Computed values

Ti3Cu4 on ZnTe(001) by r²SCAN with HSE06 band edges (remark: this method failed its lab check) => barrier height ΦBn 0.92 eV, barrier height ΦBp 1.04 eV
HfMnAu₄ (space group C2/m), +1.5% shear strain between [010] and [100] by PBEsol+DMFT => calculated VBM–CBM gap 0.00 eV
V2RhPt (space group P4/mmm) by r²SCAN => CIE 1976 lightness 84, a* 0.00, CIELAB yellow-blue coordinate b* 0.00, C* (CIELAB color) 1
Rb2CaZnAs2 (space group Ibam) by r²SCAN+rVV10 => electron effective mass 0.20 m_e
Sr₂NiHfO₆ (space group Fm3̄m) by r²SCAN+U => elastic constant C11 364 GPa, elastic constant C12 88.5 GPa, elastic constant C44 100 GPa
In₂SbTe (space group P4/mmm) by OFR2 => E_f -0.23 eV atom⁻¹
KTl₂BiBr₆ (space group R3) by r²SCAN+rVV10 => magnitude of the Bi quadrupole coupling constant 4.25 MHz, highest Bi NQR frequency 0.708 MHz
Lu₃ScB₈ (space group P6/mmm) by GGA-PBEsol => second-order elastic constant C33 363.9 GPa, second-order elastic constant C44 189.5 GPa, excess enthalpy over a mechanical mixture of P6/mmm ScB₂ and P6/mmm LuB₂ 5.599 meV/atom, Poisson's ratio (Hill) 0.128, polycrystalline longitudinal elastic wave velocity vl 7.178 km s⁻¹, vt (polycrystal) 4.690 km s⁻¹
(110)-oriented MgAlCrO₄ spinel surface (space group Imma), terminated by half a layer of Mg, with AlCrO₄ beneath by r²SCAN+U => offset of occupied surface levels above the VB edge 0.22 eV, bulk CBM minus lowest unoccupied surface-state energy 0.93 eV, mean of the two principal surface stresses (tension positive) 1.4 N/m
ordered GaAs₀.₇₅P₀.₂₅ (space group P4̄3m), Asᵢ by r²SCAN with HSE06 band edges => number of unpaired electrons in the +1 charge state 0.00, number of unpaired electrons in the 0 charge state 1, number of unpaired electrons in the -1 charge state 0.00
CsLiTlSb (space group R3m) by HSE => calculated lowest direct bandgap 1.20 eV, calculated electronic band gap Eg with SOC included 0.56 eV, calculated min. direct gap (incl. SOC) 0.85 eV
BaPtCl₆ (space group R3̄m) by r²SCAN+rVV10 => electron effective mass 0.71 m_e
CaLa₄Y₂ (space group R3̄m) by r²SCAN => logarithmic derivative of the magnetic moment with respect to volume 1.04, bulk modulus (K) 25.5 GPa
WHg7As16 (space group P1) by r²SCAN+rVV10 (remark: the magnetic order is undecided) => largest atomic magnetic moment 0.61 μB, magnetization 0.00 T, abs(P(EF)) 0.00 %, energy gain of the FM state over the most stable alternative spin configuration -4 meV per magnetic atom
PbHgMnCl6 (space group P-31c) by r²SCAN+U+rVV10 => absolute value of the spin moment μS at the Mn site (SOC included) 4.49 μB
(001)-oriented FeTe surface (space group Cmme), Te-terminated, with 2 Fe beneath, from the bulk band edges by HSE => surface electron affinity (EA) 4.05 eV
FeSb₃ (space group Im3̄) by r²SCAN => E_f 0.05 eV atom⁻¹
CsSi₂BO₆ (space group I4₁/acd) by r²SCAN => V/N 13.8 Å3/atom [measured: volume 13.66 Å³/atom (diffraction)]
BaPr2CuO5 (space group P4/mbm), F substituting for O (4-fold site), 1 in 20 by GGA-PBEsol => near-Fermi-level density of states (DOS, window half-width ≈ 0.4 eV) 1.185 states/eV per atom, spin polarization near EF 93.39 %, net μ_spin per cell 13 μB, highest spin magnetic moment among all atomic sites 1.656 μB
Mg₃Pd (space group Pmmn) by r²SCAN => V/N 18.2 Å3/atom [measured: Mg3Pd (P63cm): volume 19.39 Å³/atom (293 K, diffraction)]
Y₂TaPd₉ (space group P4/mmm) by r²SCAN => bulk modulus B 160 GPa
(112̄0)-oriented BaZn(BO₃)F surface (space group P6̄), O-terminated, with BaZnBF beneath, from the bulk band edges by r²SCAN => surface electron affinity (EA) 2.40 eV
sulvanite-type Cu3TaS4 (space group P-43m), S vacancy by r²SCAN with HSE06 band edges (remark: further charges may be stable) => emission linewidth at 300 K for electron capture by the +1 charge state 0.36 eV
SrPt(SO₄)₂ (space group C2/m) by r²SCAN => energy above the ground-state hull 32 meV/atom, atomization energy per atom 4.68 eV atom⁻¹, mass density 4.54 g/cm3, formation energy with SOC -1.670 eV atom⁻¹